DFT results

## CaCd2F6 in P4_2/mnm, #136
r2SCAN results
energy above hull (E_hull): 60 meV atom⁻¹
cohesive energy per atom: 4.07 eV per atom
theoretical density: 4.52 g cm⁻³

## RuRh2Pd in P4/mmm, #123
SCAN results
formation energy: 0.03 eV per atom

## glaserite-type Na3Fe(PO4)2
r²SCAN+U results
maximum local spin magnetic moment μ_spin within a sphere: 4.06 μ_B
energy difference E_non-AM − E_AM between the most stable non-altermagnetic and altermagnetic orders: -6.5 meV per magnetic atom

## CaZnCo2F8 in Cmmm, #65
r²SCAN+U results
shear modulus μ: 30.5 GPa
Young's modulus (Y): 83.2 GPa
Poisson ratio (ν): 0.36
theoretical density: 4.12 g cm⁻³
bulk modulus B: 101 GPa
universal elastic anisotropy index: 4.2

## HfAl4Si2C6 in P-3m1, #164
r2SCAN results
compression modulus: 194 GPa

## Zr5As2Te4 in R-3m, #166
r²SCAN+D4 results
volume: 24.6 Å3/atom

## Y3Sc2S7 in C2/m, #12
r2SCAN results
ε_2 at 3 eV excluding the intraband (Drude) term: 0.89
ε_2 at 5 eV excluding the intraband (Drude) term: 8.2

## Ir2ZnAl in P4/mmm, #123
vdW-DF3-opt2 results
volume: 13.6 Å3/atom

## amorphous Ge28Si9Se63
HSE06 results
remark: a learned potential made the glass
calculated gap without tail states: 2.299 eV

## V3O4F2 in Pmn2_1, #31
r²SCAN+U results
formation energy: -2.71 eV per atom

## Pt5In in C2/m
r2SCAN results
compression modulus: 233 GPa

## Ag2HgSiTe3Se in Cm, #8, V_{Te}, Wyckoff 2a (0.32, 0, 0.79), at the chemical potential limit that most favors the defect
r²SCAN+rVV10 with HSE06 band edges results
remark: further charges may be stable
defect formation energy at mid-gap: 1.95 eV

## Al4PAs2Sb in P-42m
PBEsol results
m_e*: 0.18 m₀

## YRh3Ge2 in P6/mmm, #191
r2SCAN results
second-order elastic constant C11: 285 GPa
second-order elastic constant C12: 83.9 GPa
second-order elastic constant C13: 122 GPa
second-order elastic constant C33: 363 GPa
second-order elastic constant C44: 87.0 GPa

## MgV6Ge6 in P6/mmm
r2SCAN results
unsigned quadrupole coupling constant (QCC) of V: 8.16 MHz
highest pure quadrupole resonance frequency of vanadium: 1.58 MHz

## CaPtIn3 in I4mm, #107
r2SCAN results
shortest Pt–In distance: 2.62 angstrom
shortest Ca–Pt distance: 3.31 angstrom

## Tl2NiHfO6 in R3
r²SCAN+U results
ab-plane effective electron mass: 0.29 m₀
effective mass of electrons along the crystallographic c axis: 0.35 m₀

## CaSc2Ni9 in R-3m, #166
r2SCAN results
shortest Ni–Ni bond length: 2.40 angstrom
shortest Sc–Ni distance: 2.76 angstrom
shortest Ca–Ni distance: 2.80 angstrom

## Sc3GaS6 in Cmc21
r2SCAN results
shortest Ga–S distance: 2.25 angstrom
shortest Sc–S distance: 2.54 angstrom

## Ga2SnGeS6 in Fdd2, #43
r²SCAN+rVV10 results
volume: 23.6 Å3/atom
experiment: volume 23.79 Å³/atom (298 K, diffraction)

## Ca2Mg3Au9 in C222, #21
r2SCAN results
average Bader volume of Ca: 13.3 Å^3
average Bader volume of Mg: 5.9 Å^3
average Bader volume of Au: 25.3 Å^3

## Fr5HF4 in I4/m, (001) surface, 12.3 Å film
PBEsol results
surface EA: 0.73 eV

## perovskite calcium stannate
HSE06 results
lattice contribution to the a-axis thermal conductivity at room temperature (HSE06 + BTE): 6.27 W/mK
lattice thermal conductivity along the b axis at room temperature from the Boltzmann transport equation with HSE06: 6.93 W/mK
lattice thermal conductivity along the c axis at room temperature (BTE, HSE06): 6.80 W/mK
thermal-conductivity-weighted median phonon mean free path at room temperature from HSE06 BTE calculations: 37.6 nm
direction-averaged LTC in the isotopically pure limit at room temperature (phonon BTE at the HSE06 level): 6.73 W/mK
four-phonon scattering fraction for heat-carrying phonons at room temperature (BTE, HSE06): 13.1 %
experiment: thermal conductivity 0.03 W/(cm K) (337.4 K, specimen density 5.08 g/cm3, 0.57% water absorption, second run), thermal conductivity 0.0327 W/(cm K), or 3.27 W/(m K) (318.7 K, specimen density 5.08 g/cm3, 0.57% water absorption)

## Ag2InGaTe4 in I-4, #82
r²SCAN+rVV10 results
unsigned quadrupole coupling constant (QCC) of Ga: 0.696 MHz
highest pure quadrupole resonance frequency of gallium: 0.348 MHz
V_zz(Te): -26.9 ×10²¹ V/m²
Te quadrupolar asymmetry parameter η_Q: 0.77